| formula | symmetry | functional | result | observed |
|---|---|---|---|---|
| monoclinic Nb2Se3 | C2/m | r²SCAN+rVV10 | energy above the convex hull 91 meV per atom; atomization energy per atom 5.28 eV atom⁻¹; DOS(E_F) 0.16 per eV per atom; Sommerfeld constant without mass enhancement 1.85 mJ/(mol K²); density 6.25 g/cm^3 | Nb2Se3 (Mo2S3 type, P21/m): density = 7.012 g/cm³ (X-ray density, X-ray diffraction); Nb2Se3 (P21/m): Sommerfeld coefficient = 9.95 mJ/(mol K²) (by relaxation calorimetry, on a flux-grown single crystal) |
| NbW14Mo | Cmmm | r²SCAN | energy above the convex hull 4 meV per atom; atomization energy per atom 7.74 eV atom⁻¹; DOS(E_F) 0.34 per eV per atom; Sommerfeld constant without mass enhancement 12.8 mJ/(mol K²); density 17.93 g/cm^3; spin-orbit-corrected formation energy per atom -0.017 eV atom⁻¹ | - |
| tetragonal Cu4Mg | I4/m | r²SCAN | energy above the convex hull 53 meV per atom; atomization energy per atom 3.48 eV atom⁻¹; DOS(E_F) 0.29 per eV per atom; Sommerfeld constant without mass enhancement 3.40 mJ/(mol K²); density 7.33 g/cm^3 | - |
| tetragonal RhRuKAs2 | I-4m2 | r²SCAN | energy above the convex hull 0.0 meV per atom; atomization energy per atom 4.31 eV atom⁻¹; DOS(E_F) 0.27 per eV per atom; Sommerfeld constant without mass enhancement 3.20 mJ/(mol K²); density 6.01 g/cm^3 | - |
| monoclinic AuSr2Ba4 | C2/m | r²SCAN | energy above the convex hull 0.0 meV per atom; atomization energy per atom 2.43 eV atom⁻¹; DOS(E_F) 0.65 per eV per atom; Sommerfeld constant without mass enhancement 10.78 mJ/(mol K²); density 3.86 g/cm^3; spin-orbit-corrected formation energy per atom -0.267 eV atom⁻¹ | - |
| CaRuB4 | Pbam | r²SCAN | energy above the convex hull 27 meV per atom; atomization energy per atom 5.97 eV atom⁻¹; DOS(E_F) 0.32 per eV per atom; Sommerfeld constant without mass enhancement 4.56 mJ/(mol K²); density 5.05 g/cm^3 | - |
| tetragonal AuCo4Ti5 | P4/mmm | r²SCAN | energy above the convex hull 34 meV per atom; atomization energy per atom 4.96 eV atom⁻¹; DOS(E_F) 0.64 per eV per atom; Sommerfeld constant without mass enhancement 15.1 mJ/(mol K²); density 7.94 g/cm^3; spin-orbit-corrected formation energy per atom -0.395 eV atom⁻¹ | - |
| orthorhombic AgCaSrSi3 | Fmmm | r²SCAN | energy above the convex hull 9 meV per atom; atomization energy per atom 3.97 eV atom⁻¹; DOS(E_F) 0.14 per eV per atom; Sommerfeld constant without mass enhancement 1.92 mJ/(mol K²); density 3.89 g/cm^3 | - |
| monoclinic Ir7V3 | C2/m | r²SCAN | energy above the convex hull 48 meV per atom; atomization energy per atom 6.90 eV atom⁻¹; DOS(E_F) 0.68 per eV per atom; Sommerfeld constant without mass enhancement 16.1 mJ/(mol K²); density 18 g/cm^3; spin-orbit-corrected formation energy per atom -0.515 eV atom⁻¹ | - |
| tetragonal Sn4Pd3RhCa2 | P-4m2 | r²SCAN | energy above the convex hull 33 meV per atom; atomization energy per atom 4.18 eV atom⁻¹; DOS(E_F) 0.50 per eV per atom; Sommerfeld constant without mass enhancement 11.8 mJ/(mol K²); density 7.41 g/cm^3; spin-orbit-corrected formation energy per atom -0.679 eV atom⁻¹ | - |
| chalcopyrite TlCuS2 | I-42d | r²SCAN | energy above the convex hull 1 meV per atom; atomization energy per atom 3.29 eV atom⁻¹; DOS(E_F) 0.017 per eV per atom; Sommerfeld constant without mass enhancement 0.16 mJ/(mol K²); density 6.19 g/cm^3; spin-orbit-corrected formation energy per atom -0.312 eV atom⁻¹ | density = 6.32 g/cm³ (chalcopyrite), formation enthalpy = -93.59 kJ/mol (298 K, EMF with Cu4RbCl3I2 solid electrolyte) |
| monoclinic AuSr6N | C2/m | r²SCAN+rVV10 | energy above the convex hull 60 meV per atom; atomization energy per atom 2.96 eV atom⁻¹; DOS(E_F) 0.64 per eV per atom; Sommerfeld constant without mass enhancement 12.08 mJ/(mol K²); density 3.93 g/cm^3; spin-orbit-corrected formation energy per atom -0.424 eV atom⁻¹ | - |
| tetragonal Cu2HfSc3 | P4mm | r²SCAN | energy above the convex hull 87 meV per atom; atomization energy per atom 4.48 eV atom⁻¹; DOS(E_F) 0.96 per eV per atom; Sommerfeld constant without mass enhancement 13.56 mJ/(mol K²); density 6.31 g/cm^3; spin-orbit-corrected formation energy per atom -0.106 eV atom⁻¹ | - |
| PtBe12 | I4/mmm | r²SCAN | energy above the convex hull 130 meV per atom; atomization energy per atom 4.04 eV atom⁻¹; DOS(E_F) 0.13 per eV per atom; Sommerfeld constant without mass enhancement 3.9 mJ/(mol K²); density 4.61 g/cm^3; spin-orbit-corrected formation energy per atom -0.091 eV atom⁻¹ | density = 4.521 g/cm³ (X-ray density) |
| Mg8Pd2Au | Immm | r²SCAN | energy above the convex hull 32 meV per atom; atomization energy per atom 2.72 eV atom⁻¹; DOS(E_F) 0.33 per eV per atom; Sommerfeld constant without mass enhancement 8.5 mJ/(mol K²); density 4.87 g/cm^3; spin-orbit-corrected formation energy per atom -0.426 eV atom⁻¹ | - |
| tetragonal AlZnPt2 | I4/mmm | r²SCAN | energy above the convex hull 27 meV per atom; atomization energy per atom 4.96 eV atom⁻¹; DOS(E_F) 0.20 per eV per atom; Sommerfeld constant without mass enhancement 1.92 mJ/(mol K²); density 14.11 g/cm^3; spin-orbit-corrected formation energy per atom -0.819 eV atom⁻¹ | - |